First-principles data

- LiFe$_2$IO$_6$ (R3, rhombohedral): r²SCAN lowest optical phonon at the zone centre (negative if imaginary) 102.2 cm⁻¹
- ordered Sr$_{0.5}$Ca$_{0.5}$Au (P4/mmm, tetragonal): r²SCAN interband ε2 (0.5 eV) 22, interband ε2 (0.75 eV) 7.8, interband ε2 (1 eV) 4.6, interband ε2 (1.25 eV) 4.2, interband ε2 (1.5 eV) 3.9, interband ε2 (2 eV) 3.5
- CaScAl$_4$ (F-43m, cubic): r²SCAN permittivity at 633 nm (ε1) 9.7, permittivity at 633 nm (ε2) 28
- a-Zn$_{0.46}$In$_{0.26}$Hf$_{0.15}$Ga$_{0.13}$O$_{1.345}$: r2SCAN+rVV10 (remark: a learned potential made the glass; this method failed its lab check; its conductivities tend to be low) Allen-Feldman thermal conductivity (600 K) 0.903 W/(m K)
- Ir3Co4 (R3m), -1% uniaxial strain along [1-100]: GGA-PBEsol magnetic moment 0.95 μB/atom
- LaY$_3$Al$_8$ (R3m, rhombohedral): r²SCAN formation energy -0.56 eV/atom
- ordered Cs$_3$AuBr$_{0.5}$Cl$_{1.5}$ (C2/m, monoclinic): r2SCAN+rVV10 electrons per atom (filled shells, Cs 5p) 6.0, band centre from the valence band top (filled shells, Cs 5p) -7.33 eV, electrons per atom (filled shells, Au 5d) 10, band centre from the valence band top (filled shells, Au 5d) -1.09 eV, electrons per atom (filled shells, Br 4p) 5.8, band centre from the valence band top (filled shells, Br 4p) -1.32 eV
- α-La$_2$S$_3$ (201), half a plane of S termination above S (out of LaS), half a plane of La, La (out of LaS), half a plane of S and S: r2SCAN+rVV10 tensile surface stress averaged over directions 0.2 N/m
- LaPd$_2$In$_3$ (P6/mmm, hexagonal): r²SCAN (remark: metallic, and in good metals electrons carry most of the heat) bulk over shear modulus 2.22, longitudinal sound speed 4.15 km/s, transverse sound speed 2.20 km/s, mean sound speed 2.46 km/s, Debye temperature 261 K, minimum lattice thermal conductivity 0.60 W/(m K)
- HfSnO$_4$ (I-4m2, tetragonal), at T = 300 K: r²SCAN median speed (heat carriers along the best direction) 2.3 km/s, median lifetime (heat carriers along the best direction) 15 ps
- In2AsP (I-42d), O on P's site: r2SCAN+rVV10 with HSE06 band edges unpaired electrons (charge +1) 0.00, unpaired electrons (charge 0) 1
- GeTe (Cmcm, orthorhombic): r2SCAN+rVV10 volume 27.6 Å³/atom [measured: GeTe (Fm-3m): volume 27.27 Å³/atom (diffraction)]
- Ti$_3$NS$_3$ (P2$_1$/m, monoclinic): r²SCAN states at the Fermi level per eV per atom of its element (Ti 3d) 0.89, states at the Fermi level per eV per atom of its element (N 2p) 0.067, states at the Fermi level per eV per atom of its element (S 3p) 0.10
- MnTi$_3$N$_3$ (P4/nmm, tetragonal), double counting: following, bands: pbesol, kelvin: 600: PBEsol+DMFT at 600 K magnetic ions' share of the states at the poorer edge of the gap by DMFT, taken as 0 if there is no gap or a wide band sets it 0.00 %
- ordered Hf$_{0.5}$Ti$_{0.5}$SeTe (P3m1, trigonal), +2% equibiaxial strain in (0001), other strain components zero: r2SCAN-L density of states within about 0.2 eV of the Fermi level 0.268 states/eV per atom
- Rb2CePd3S6 (Fmmm): r2SCAN+rVV10 energy above hull 0.0 meV/atom, cohesive energy 4.33 eV/atom, density 4.61 g/cm³